Measured properties

## PtSe2 (CdI2 type (C6), P-3m1, Z = 1)
Lab-measured results
unit cell volume: 60.64 Å³

## Ca2MgSi2O7 (P-421m, Z = 2, diffraction)
Lab-measured results
unit cell volume: 310.4 Å³

## La2SrCu2O6 (I4/mmm, Z = 2)
Lab-measured results
unit cell volume: 296.4 Å³

## ThRhGe (TiNiSi-type orthorhombic, Pnma, 12 atoms per cell, 300 K, powder XRD)
Lab-measured results
unit cell volume: 244.4 Å³